Computed values

Task: estimate the r2SCAN result for D022 VAl3 in I4/mmm (at 600 K) (remark: metallic, and in good metals electrons carry most of the heat; the lattice part leaves out scattering by electrons, so may be too high).
Answer: lattice thermal conductivity 19 W/(m K), isotopically pure lattice thermal conductivity 19 W/(m K), lattice thermal conductivity in 100 nm grains 15 W/(m K), lattice thermal diffusivity 6.8 mm²/s, isochoric heat capacity 2.75 MJ/(m³ K) and heat capacity weighted anharmonic linewidth percent of frequency 0.83

Q: What does r2SCAN give for Ti₆NiBi₂ in #189?
A: The states at Fermi level with spin-orbit coupling is 0.49 per eV per atom.

Task: estimate the HSE06 result for KVCl6 in R-3.
Answer: theoretical least direct gap 1.94 eV

Task: estimate the HSE06 result for WRh₅ in #189.
Answer: volume 13.7 Å³ per atom

Q: What does r2SCAN give for CaAg2US4 in Cm?
A: The energy above hull is 26 meV/atom, the cohesive energy is 4.46 eV/atom, the density is 5.79 g/cm³ and the formation energy with spin-orbit coupling is -1.315 eV/atom.

Task: estimate the r2SCAN+U result for La₂MnO₄ in #138.
Answer: largest atomic moment 4.02 μB, magnetisation 0.00 T and lead of parallel spins over the best other order -63 meV per magnetic atom

Task: estimate the r2SCAN result for Sr₂Rh₃PtAs₄ in #115.
Answer: plasma frequency 4.09 eV, rms Fermi velocity 4.57 ×10⁵ m/s, resistivity times mean free path 14.3 ×10⁻¹⁶ Ω m², lowest plasma frequency 2.52 eV, highest plasma frequency 4.68 eV and resistivity times mean free path along best axis 10.7 ×10⁻¹⁶ Ω m²

Task: estimate the r2SCAN+rVV10 result for Al₀.₆₅La₀.₂₅Sr₀.₁Ox glass (remark: a learned potential made the glass).
Answer: Cahill-Pohl minimum thermal conductivity at 300 K 0.98 W/(m K), Cahill-Pohl minimum thermal conductivity at high temperature 1.1 W/(m K), longitudinal speed of sound 5.57 km/s and transverse speed of sound 2.94 km/s

Q: What does r2SCAN give for Sc2GeP in R-3m?
A: The unscreened plasma energy of free electrons is 4.19 eV, the least unscreened plasma energy over polarisations is 2.46 eV, the lowest plasmon is 16.84 eV, the interband onset is 0.34 eV, the sunlight absorbed by an opaque piece is 49 % and the daylight through a 10 nm film is 32 %.

Task: estimate the r2SCAN result for Ca₃AgIn₁₂ in #123.
Answer: permittivity at 633 nm (ε1) -29 and permittivity at 633 nm (ε2) 18

Q: What does PBE0 give for Cs₃RbPb₅Po(CO₃)₄F₄ in #160?
A: The formation energy is -1.71 eV per atom.

Task: estimate the TPSSh result for SnSc₂Se₄ in #166.
Answer: theoretical band gap 1.25 eV

Task: estimate the r2SCAN result for NaScCl4 in Pbcn.
Answer: lattice thermal conductivity along a at 300 K by the Boltzmann equation in r2SCAN 0.63 W/(m K), lattice thermal conductivity along b at 300 K by the Boltzmann equation in r2SCAN 0.68 W/(m K), lattice thermal conductivity along c at 300 K by the Boltzmann equation in r2SCAN 1.10 W/(m K), free path beyond which half of the heat is carried at 300 K by the Boltzmann equation in r2SCAN 7.2 nm, mean lattice thermal conductivity with one isotope of each element at 300 K by the Boltzmann equation in r2SCAN 0.81 W/(m K) and share of the heat-carrying phonons' scattering that is by four-phonon collisions at 300 K by the Boltzmann equation in r2SCAN 16.0 %

Task: estimate the r2SCAN result for a neutral V vacancy in V5Ge3 in I4/mcm (site 16k at 0.08 0.23 0, V-rich).
Answer: formation energy 1.97 eV

Q: What does r2SCAN+U give for SrSnVO₅ in #15?
A: The mean electron effective mass is 4.40 electron masses.

Q: What does the study of adsorption in HSE06 (starting from r2SCAN's structures) give for the (103) surface of ZrMoN2 in Pnma (slab: large)?
A: The adsorption energy of H by HSE06 is -1.05 eV.

Task: estimate the r2SCAN+SOC result for pyrargyrite (Ag₃SbS₃).
Answer: undoped conductivity over relaxation time (a, 600 K) 0.00011 ×10¹⁸ per Ω m s, undoped conductivity over relaxation time (a, 900 K) 0.0074 ×10¹⁸ per Ω m s, undoped conductivity over relaxation time (c, 600 K) 8.8e-05 ×10¹⁸ per Ω m s and undoped conductivity over relaxation time (c, 900 K) 0.0063 ×10¹⁸ per Ω m s

Task: estimate the r2SCAN result for CaScGe in #129.
Answer: nearest neighbours (Sc–Ge) 2.84 Å and nearest neighbours (Ca–Ge) 3.12 Å

Task: estimate the r2SCAN+rVV10 result for Y₂CrMoCSi₂ in #8.
Answer: density of states within about 0.4 eV of the Fermi level 0.373 states/eV per atom

Q: What does r2SCAN give for BiAl(PO4)2 in C2/m?
A: The bulk over shear modulus is 1.56, the longitudinal sound speed is 6.32 km/s, the transverse sound speed is 3.71 km/s, the mean sound speed is 4.11 km/s, the Debye temperature is 540 K and the minimum lattice thermal conductivity is 1.5 W/(m K).

Task: estimate the r2SCAN result for a defect pair of a vacancy on the oxygen sublattice and a vacancy on the oxygen sublattice in Cu₂O in #224.
Answer: binding energy (positive if they attract) (v_O(0) + v_O(0) → v_O–v_O(0)) -0.04 eV

Q: What does r2SCAN+DMFT at 600 K with a fixed double counting, paramagnetic give for FeNi₁₁Al₄ in #139 (double counting: fixed, kelvin: 600)?
A: The paramagnet's gap by DMFT is 0.0 eV.

Q: What does r2SCAN give for AgCrZrSe₄ in #74?
A: The electron density of states mass is 0.41 m_e, the effective density of conduction states at 300 K is 6.6e+18 per cm³, the distance to the next conduction band of its spin is 0.05 eV, the hole mass is 0.62 m_e, the hole density of states mass is 1.1 m_e and the effective density of valence states at 300 K is 2.7e+19 per cm³.

Task: estimate the r2SCAN result for beta-BaZn₂As₂(103) in #139 (outermost layer Zn, subsurface As).
Answer: surface energy 0.46 J/m²

Task: estimate the r2SCAN+rVV10 shifted to the HSE06 gap result for K3Y3PuS8 in R-3m.
Answer: theoretical onset above band gap 0.20 eV, onset of direct absorption at 10 per μm 4.10 eV, direct absorption at 589 nm 0.00 per μm and efficiency of an ideal solar cell 0.5 μm thick by direct absorption 15.6 %

Q: What does r2SCAN+rVV10 give for fluorine replacing oxygen (3-fold site) in MgRh₂BiO₆ in #146 (1 in every 24 substituted)?
A: The substitution energy is -0.84 eV.

Q: What does MEAM (force field) give for VPd(110) in #123 (slab thickness = 5.6 Å)?
A: The surface energy is 2.41 J/m².

Q: What does r2SCAN give for chalcopyrite CdSnP₂ in #122?
A: The band gap at 300 K in r2SCAN+rVV10 is 0.69 eV.
Experiment gives CdSnP2 (I-42d) a band gap of 1.16 eV (chalcopyrite).

Task: estimate the AM05 result for tetragonal SrSnO₃.
Answer: volume 13.5 Å³ per atom
In the lab, SrSnO3 (Pnma) shows a volume of 13.07 Å³/atom (diffraction).

Q: What does r2SCAN+SOC give for holes in BaSrAs2 in P-62m (remark: The undoped crystal's own electrons and holes change the coefficient by 10 μV/K or more up to 10¹⁸ per cm³ at 600 K and up to 10¹⁹ at 900 K, and the second set's often at heavier doping and lower temperature too. Those values, of which some even have their sign reversed, hang on the gap, and on giving electrons and holes the same relaxation time. r2SCAN usually makes a gap too narrow. HSE06 gives these bands a gap of 0.82 eV)?
A: The highest power factor over relaxation time (with a coefficient of at least 100 microvolt per K, 300 K) is 3.5 ×10¹⁰ W/(m K² s).

Task: estimate the HSE06 result for indium replacing silicon in silicon-nitrogen-oxygen glass (40 at.% Si, 40 at.% N and 20 at.% O) (average over sites) (remark: this method missed its lab check in oxides; a learned potential made the glass; only 1 of 6 sites gave a value).
Answer: vertical level above valence band (charge -1 to 0) 0.45 eV, vertical level below conduction band (charge -1 to 0) 4.17 eV, vertical level above valence band (charge -1 to -2) 4.74 eV and vertical level below conduction band (charge -1 to -2) -0.51 eV

Q: What does HSE06 give for Ga23Si2As12P11 in P3m1?
A: The volume is 21.7 Å³ per atom.